First-principles data

[rev-vdW-DF2] CdSb2Br2 (P-3m1), no spin: ρ = 5.31 g cm⁻³
[r2SCAN+rVV10] Cr3Cs3Te4 (P63/m, No. 176): ρ = 4.85 g cm⁻³, decomposition energy (negative if stable) = 68 meV atom⁻¹, E_coh = 3.08 eV/atom
[r2SCANh] La2O6TiZn (P21/c, No. 14): calculated E_g^dir = 4.36 eV, ρ = 6.58 g cm⁻³, decomposition energy (negative if stable) = -5 meV atom⁻¹ [measured: band gap = 3.9 eV (powder, diffuse reflectance)]
[DFT-HSE06] F6InLu (Fm-3m, No. 225): calculated band gap E_g = 7.95 eV
[MS2] 3C-GaP, at 1.5 GPa: harmonic average of the effective mass of holes over crystal directions = 0.237 m_e [measured: GaP (cubic, F-43m) at ambient pressure: hole mass = 0.6 m_e]
[DFT-r2SCAN] AgBa2O6Sb (Fm-3m, No. 225): heat of formation = -1.88 eV/atom
[r2SCAN+rVV10] Be6F30K8Li6Si (Pm-3, No. 200): ρ = 2.07 g cm⁻³, E_coh = 4.76 eV/atom
[DFT-r2SCAN] Nb2TcTi3 (Cmmm, No. 65): heat of formation = -0.14 eV/atom
[r2SCAN+rVV10] Br5ClCsRb (Pmn21, No. 31): volume per atom = 34.9 Å3/atom
[PET-OMAD-S (machine-learned potential)] ordered Ta0.75Nb0.25C (Pm-3m, No. 221): volume per atom = 11.0 Å3/atom
[r2SCAN+U] Cl5CoMo (C2/m, No. 12): maximum atomic magnetic moment μ_max = 2.64 μ_B, spontaneous magnetization = 0.00 T, energy change from FM to the most stable non-FM ordering = -8 meV per magnetic atom
[DFT-r2SCAN] NaP2Ru2 (I4/mmm, No. 139): shear modulus G = 65 GPa, E-modulus = 160 GPa
[r2SCAN+rVV10] AsI6Sb (R3, No. 146): ρ = 5.08 g cm⁻³, decomposition energy (negative if stable) = 5 meV atom⁻¹, E_coh = 2.10 eV/atom
[DFT-PBE] AlB2-type B2Mg: DOS near E_F (about ±0.2 eV) = 0.235 states/eV per atom, Fermi velocity averaged over the Fermi surface = 8.326 10⁵ m/s
[DFT-r2SCAN] CuAu-ordered GaAlAs2 (P-4m2), -1.2% uniaxial strain along [001]: calculated lowest direct band-gap energy E_dir = 1.555 eV
[PET-OMAD-S+D3(BJ) (machine-learned potential)] Hf2S6Ti (C2/m, No. 12), free-standing 2D crystal, 2-layer-thick film: cleavage energy E_cl = 0.75 J/m²